When As3 In3 La10 (space group No. 189) is calculated with DFT (r2SCAN), the magnetisation μ_0M is 0.012 T and the spin polarization at E_F is -5 %.
We ran DFT (r2SCAN) on bismuth trisulfide (space group No. 166) and found that its cell volume per atom is 25 Å3/atom. In the lab, Bi2S3 (Pnma) shows a volume of 25.11 Å³/atom (diffraction).
When Co2 Mn1 Pt1 (space group No. 47) is calculated with DFT (PBEsol) (remark: not the ground state), the net magnetization is 0.9 μ_B/atom.
When Ag3PuBr7 (space group Cm) is calculated with r2SCAN+rVV10, the cell volume per atom is 31 Å3/atom.
We ran DFT (PBEsol) on Al1 Ga1 S1 Se2 (space group No. 25) (2 + 2 superlattice) and found that its cell volume per atom is 27 Å3/atom.
When Cu1 Rh1 (space group No. 129) is calculated with DFT (r2SCAN), the average interband ε₂ between 800 and 2500 nm is 77.
When Co1 Ga1 Mg1 (space group No. 74) is calculated with DFT (r2SCAN), the shear modulus μ is 71 GPa and the tensile modulus is 174 GPa.
We ran DFT (r2SCAN) on Be2 Mg1 O6 Te1 (space group No. 15) and found that its energy above the convex hull is 66 meV per atom, its E_coh is 5.06 eV per atom, its D_calc is 4.36 g/cm^3 and its ΔH_f (incl. SOC) is -2.192 eV per atom.
We ran DFT (r2SCAN) on Al1 C2 Ta4 Zn1 (space group No. 187) and found that its tantalum 5d density of states at the Fermi energy per eV per tantalum atom is 0.62, its zinc 3d density of states at the Fermi energy per eV per zinc atom is 0.028, its aluminum 3p density of states at the Fermi energy per eV per aluminum atom is 0.12 and its carbon 2p density of states at the Fermi energy per eV per carbon atom is 0.067.
We ran rVV10 on Cu2TiBr6 (space group R-3) and found that its D_calc is 4.648 g/cm^3, its mean nearest-neighbour distance is 2.405 Å, its length of lattice vector a is 6.620 Å, its c is 18.48 Å and its average Ti-site bond length (6 nearest neighbors) is 2.563 Å.
We ran DFT (r2SCAN) on Cu1 O1 Sc3 (space group No. 127) and found that its cell volume per atom is 16 Å3/atom.
When ordered Mg0.5Zn0.5S0.75Te0.25 (space group No. 160) (+1.5% biaxial strain in the (0001) plane) is calculated with BLYP, the strain-induced change in total energy is 3.408 meV per atom and the average in-plane stress (σ_xx + σ_yy)/2 (tensile > 0) is 1.393 GPa.
We ran HSE06+SOC on ordered CuInSe1.5S0.5 (space group No. 5) and found that its intrinsic carrier concentration at 600 K is 4.2e+15 per cm³ and its intrinsic carrier concentration at 900 K is 1.4e+17 per cm³.
We ran DFT (r2SCAN) on Ga1 La2 Ni9 (space group No. 65) and found that its cell volume per atom is 14 Å3/atom.
When O6 Te2 Ti1 (space group No. 14) (at 300 K) is calculated with DFT (r2SCAN), the κ_ph is 1.5 W m⁻¹ K⁻¹, the κ_L (isotopically pure) is 1.5 W m⁻¹ K⁻¹, the phonon thermal conductivity for a grain size of 100 nm is 1.3 W m⁻¹ K⁻¹, the lattice thermal diffusivity α_L is 0.73 mm²/s, the volumetric heat capacity at constant volume is 2.07 MJ/(m³ K) and the heat-capacity-weighted anharmonic linewidth-to-frequency ratio in percent is 4.8.
We ran DFT (r2SCAN) on Mg1 Mn2 Se2 Te1 (space group No. 44) (remark: not the ground state) and found that its lowest q = 0 optical phonon frequency ν_opt (minus sign if imaginary) is 56.21 cm-1.
When Cu2 Hg1 Se4 Sn1 (space group No. 31) is calculated with r2SCAN+rVV10, the n(Cu 3d) per atom summed over filled states is 9.8, the Cu 3d-band center vs. E_F (occupied states) is -2.06 eV, the n(Hg 5d) per atom summed over filled states is 10, the Hg 5d-band center vs. E_F (occupied states) is -7.35 eV, the n(Sn 5s) per atom summed over filled states is 1.3 and the Sn 5s-band center vs. E_F (occupied states) is -8.65 eV.
When the 237Np Mössbauer spectrum of Tl2HgNpBr8 (space group P2/m) is calculated with DFT (r2SCAN), the Np isomer shift relative to NpAl2 is -1 mm/s.
We ran r2SCAN+rVV10 on Ge1 Hf1 Te1 (space group No. 129) and found that its E_form is -0.8 eV per atom.
We ran DFT (r2SCAN) on Li1 Mo2 O8 Sb1 (space group No. 15) and found that its bulk modulus B is 66 GPa.
We ran DFT (r2SCAN) on In replacing Al (In_Al) in L12 titanium trialuminide (space group No. 221) (1 in 24) and found that its length of lattice vector a is 3.975 Å, its ⟨d⟩ from the doped site to its 12 NNs is 2.864 Å and its relative change in mean atomic volume is 1.416 %.
We ran r2SCAN+U on CaCu2MnTc4O12 (space group Immm) and found that its E_form is -1.8 eV per atom.
We ran DFT (r2SCAN) on Mg1 Ni2 Sc1 (space group No. 123) and found that its average Bader charge of Sc is 1.47 e, its average Bader charge of Mg is 1.55 e and its average Bader charge of Ni is -1.51 e.
We ran r2SCAN, quasi-harmonic to first order on Cu4 Sn2 Sr1 (space group No. 140) and found that its average linear CTE at 300 K (r2SCAN) is 17.5 ×10⁻⁶ K⁻¹, its mean α_L (r²SCAN, 300–1000 K) is 18.0 ×10⁻⁶ K⁻¹, its r2SCAN-calculated mean Grüneisen constant at 300 K is 1.97 and its thermal pressure coefficient αK_T at 300 K calculated with r²SCAN is 4.27 MPa/K.
We ran r2SCAN+rVV10 on Cs5 I6 Tl1 (space group No. 12) and found that its avg. Bader vol. (Cs) is 42.0 Å^3, its avg. Bader vol. (Tl) is 36.6 Å^3 and its avg. Bader vol. (I) is 61.9 Å^3.
We ran hybrid DFT (HSE06) on O4 Pd1 Zn2 (space group No. 91) and found that its calculated energy gap is 2.9 eV.
We ran r2SCAN with HSE06 band edges on crystalline HfW/amorphous HfO2, interfacial oxygen 4.5 nm⁻² (remark: a learned potential made the glass; doubtful) and found that its p-type barrier height is 4.104 eV.
When K1 Sb1 Sn1 (space group No. 186) is calculated with hybrid DFT (HSE06), the calculated energy gap is 0.8 eV. Experimentally, it has a band gap of 0.54 eV (powder, diffuse reflectance).
When Ni1 O8 Pd1 V2 (space group No. 164) (at 600 K) is calculated with r2SCAN+U, the a-axis lattice thermal conductivity is 5.1 W m⁻¹ K⁻¹, the b-direction phonon thermal conductivity k_ph is 5.1 W m⁻¹ K⁻¹ and the lattice part of the thermal conductivity along c is 5.0 W m⁻¹ K⁻¹.
When Fe2 Ge1 Si1 Y1 (space group No. 107) is calculated with DFT (r2SCAN) (remark: doubtful: it relaxed to a cell whose proportions differ from the given one's by over 8%), the E_form is -0.5 eV per atom.
When Ag2 As3 Cu1 Sr3 (space group No. 155) (-3% biaxial strain in the (10-10) plane) is calculated with r2SCAN+rVV10, the cell volume per atom is 23 Å3/atom.
We ran DFT (r2SCAN) on Cl interstitial migration in stannous oxide (space group No. 129) (tetragonal, charge state -1) and found that its migration energy for two-dimensional diffusion in the (0 0 1) plane is 0.07 eV and its upper bound to the energy barrier for migration in three dimensions is 1.27 eV.